Simulation summary

At the DFT-r2SCAN level, Mn<sub>3</sub>V<sub>3</sub>O<sub>8</sub> in #2 shows a net magnetization of 0.29 μB/atom.

At the DFT-r2SCAN level, Zr<sub>3</sub>Ni<sub>2</sub>Rh<sub>2</sub>As<sub>4</sub> in #6 (remark: metallic, and in good metals electrons carry most of the heat) shows a Pugh ratio (K/G) of 2.65, a v<sub>l</sub> of 5.32 km/s, a transverse elastic wave velocity v<sub>t</sub> of 2.67 km/s, an average elastic wave velocity v<sub>m</sub> of 2.99 km/s, a θ<sub>D</sub> of 347 K and a minimal lattice thermal conductivity (k<sub>min</sub>) of 0.90 W/m·K.

According to DFT-r2SCAN, La2ZnSnO6 in R-3 has a number of 5d electrons per lanthanum atom in filled states of 1.2, an occupied La 5d band centre relative to the VBM of -2.56 eV, a number of 4f electrons per lanthanum atom in filled states of 0.2, an occupied La 4f band centre relative to the VBM of -1.79 eV, a number of 3d electrons per zinc atom in filled states of 9.9 and an occupied Zn 3d band centre relative to the VBM of -4.13 eV.

According to DFT-r2SCAN, BaCa2LaCo in P4/mmm (remark: metallic, and in good metals electrons carry most of the heat) has a Pugh ratio (K/G) of 1.38, a v<sub>l</sub> of 3.44 km/s, a transverse elastic wave velocity v<sub>t</sub> of 2.09 km/s, an average elastic wave velocity v<sub>m</sub> of 2.31 km/s, a θ<sub>D</sub> of 206 K and a minimal lattice thermal conductivity (k<sub>min</sub>) of 0.38 W/m·K.

At the DFT-r2SCAN level, FeNiP in P4/nmm shows an average interband ε₂ between 800 and 2500 nm of 30.

At the r2SCAN+rVV10 with HSE06 band edges level, a vanadium atom occupying a hafnium lattice site in 1T-HfS<sub>2</sub> in #164 shows an unpaired electron count at charge +1 of 0.00, an unpaired electron count at charge 0 of 1, an unpaired electron count at charge -1 of 2 and an unpaired electron count at charge -2 of 3.

According to DFT-r2SCAN, Sc<sub>3</sub>WB<sub>7</sub> in #63 has a volume-normalized absorption cross section of a small nanosphere in water (400–700 nm) of 13 μm²/μm³ and a volume-normalized absorption cross section of a small nanosphere in water (700–1350 nm) of 6.0 μm²/μm³.

At the DFT-r2SCAN level, 6H-ZnSe in P63mc shows a max. EO coefficient r<sub>ij</sub> of 2.79 pm/V, a max. electro-optic FOM (n³r) of 45.1 pm/V and a max. EO figure of merit n³r/ε<sub>r</sub> (ε<sub>r</sub> parallel to the field) of 4.74 pm/V.

According to r2SCAN with HSE06 band edges, the rhodium vacancy in half-Heusler ZrRhSb has a (-2/-3) triple acceptor level above the valence band of 1.24 eV and a (-2/-3) triple acceptor level below the conduction band of 0.30 eV.

According to DFT-r2SCAN, LaY<sub>2</sub>ZrO in #123 has an average volume of lanthanum atoms by Bader partitioning of 27.7 Å^3, an average volume of yttrium atoms by Bader partitioning of 20.1 Å^3, an average volume of zirconium atoms by Bader partitioning of 38.1 Å^3 and an average volume of oxygen atoms by Bader partitioning of 12.8 Å^3.

According to DFT-r2SCAN, Ca<sub>2</sub>GeS<sub>3</sub> in #71 has an electric field gradient V<sub>zz</sub> at Ca of -0.45 ×10²¹ V/m², a η of the EFG at Ca of 0.32, a magnitude of the Ca quadrupole coupling constant of 0.444 MHz, a highest pure quadrupole resonance frequency of calcium of 0.094 MHz, an electric field gradient V<sub>zz</sub> at Ge of -0.91 ×10²¹ V/m² and a η of the EFG at Ge of 0.60.

At the DFT-r2SCAN level, Ta<sub>4</sub>RhC<sub>2</sub> in #63 shows a resistivity × MFP, worst axis of 25.9 ×10⁻¹⁶ Ω m².

According to DFT-r2SCAN, FeCo<sub>2</sub>InN in #123 has a J<sub>s</sub> of 0.89 T and a spin polarization at E<sub>F</sub> of -33 %.

According to r2SCAN+rVV10 shifted to the HSE06 gap, LaInS<sub>3</sub> in #11 has a refractive index at 25° from [001] at a wavelength of 589 nm of 2.49, a b-axis refractive index at 589 nm of 2.64 and a principal refractive index at 589 nm (39° from a) of 2.69.

According to DFT-r2SCAN, Cu<sub>4</sub>SnBi in #216 has a lowest optical-branch frequency at the BZ center (negative for an imaginary mode) of 76.89 cm⁻¹.

At the r2SCAN+U level, La<sub>5</sub>W<sub>2</sub>O<sub>12</sub> in #12 shows an E above hull of 29 meV/atom and a theoretical density of 7.13 g/cm³.

At the DFT-r2SCAN level, Sr<sub>3</sub>Ga<sub>4</sub> in #71 shows an interband ε<sub>2</sub> at 0.5 eV of 23, an interband ε<sub>2</sub> at 0.75 eV of 24, an interband ε<sub>2</sub> at 1 eV of 16, an interband ε<sub>2</sub> at 1.25 eV of 15, an interband ε<sub>2</sub> at 1.5 eV of 18 and an interband ε<sub>2</sub> at 2 eV of 14.

According to r2SCAN+rVV10, interstitial Al in In2AsP in P-4m2 has a change in total magnetization of the cell upon insertion of one Al atom of 0.00 Bohr magnetons.

According to DFT-r2SCAN, LaMg4Sn2 in P42/mnm has an enthalpy of formation of -0.41 eV atom⁻¹.

According to DFT-r2SCAN, Sm3Ga2Sn3 in Cmcm has a volume per atom of 25.0 Å3/atom.

At the r2SCAN+rVV10 with HSE06 band edges level, TiAl<sub>3</sub>(112) on top of CaF<sub>2</sub>(110) (remark: this method failed a lab check: a barrier's change between two metals on one substrate) shows an electron injection barrier of 2.66 eV and a hole injection barrier of 6.83 eV.

According to r2SCAN+rVV10, Fm-3m TaC(100) on P42/ncm AuBr(001) (remark: this method failed a lab check: work of separation) has a work of separation of 0.39 J/m².

According to DFT-HSE06, TlTaTeO<sub>6</sub> in #149 has a calculated E<sub>g</sub> of 2.49 eV.

According to r2SCAN shifted to the HSE06 gap, Tl<sub>2</sub>TcF<sub>6</sub> in #164 has a long-wavelength refractive index of 1.78, an ε<sub>∞</sub> of 3.17, an index of refraction at 589 nm of 1.81, an optical anisotropy Δn in the long-wavelength limit of 0.028, a birefringence at a wavelength of 589 nm of 0.029 and a V<sub>d</sub> of 40.

At the DFT-HSE06 level, C<sub>20</sub>H<sub>8</sub>S<sub>2</sub> in #14 shows a calculated minimum direct band gap of 2.44 eV and a calculated electronic band gap E<sub>g</sub> with SOC included of 2.44 eV.

At the DFT-r2SCAN level, Li2GeF6 in P42/mnm shows a volume per atom of 10.1 Å3/atom. Measurements on Li2GeF6 (P321) find a volume of 10.48 Å³/atom (diffraction).

According to r2SCAN+U, Mn<sub>2</sub>O(PO<sub>4</sub>) in #15 has a number of 3d electrons per manganese atom in filled states of 5.0, an occupied Mn 3d band centre relative to the VBM of -3.35 eV, a number of 3p electrons per phosphorus atom in filled states of 1.0, an occupied P 3p band centre relative to the VBM of -6.67 eV, a number of 2p electrons per oxygen atom in filled states of 5.1 and an occupied O 2p band centre relative to the VBM of -4.33 eV.

At the r2SCAN+U level, MgCoP<sub>2</sub>O<sub>7</sub> in #2 shows a bulk modulus B of 117 GPa.

According to r2SCAN+rVV10, KOsOBr<sub>4</sub> in #12 has a Pugh ratio (K/G) of 1.52, a v<sub>l</sub> of 3.25 km/s, a transverse elastic wave velocity v<sub>t</sub> of 1.92 km/s, an average elastic wave velocity v<sub>m</sub> of 2.13 km/s, a θ<sub>D</sub> of 217 K and a minimal lattice thermal conductivity (k<sub>min</sub>) of 0.46 W/m·K.

According to DFT-r2SCAN, gadolinium-155 Mössbauer spectra of K<sub>2</sub>GdF<sub>6</sub> in #189 has an isomer shift δ at the Gd site referred to a source embedded in SmPd<sub>3</sub> of 0.58 mm/s, an electric quadrupole interaction parameter eQV_zz for gadolinium of -1.95 mm/s and an electric field gradient V<sub>zz</sub> at Gd of -4.44 ×10²¹ V/m².

According to DFT-r2SCAN, La2Rh3PtGa4 in P-4m2 has a Drude plasma energy ħΩ_p of 4.03 eV, an rms electron group velocity at E<sub>F</sub> of 4.89 ×10⁵ m/s, a ρ<sub>0</sub> × λ of 15.4 ×10⁻¹⁶ Ω m², a minimum plasma energy ħω_p of 3.08 eV, a maximum plasma frequency of 4.43 eV and a ρ<sub>0λ</sub> along the best axis of 12.5 ×10⁻¹⁶ Ω m².

At the DFT-r2SCAN level, LaYInSn in #38 shows a L* of 74, a color coordinate a* of -1, a CIELAB yellow-blue coordinate b* of 3 and a chroma C* of 3.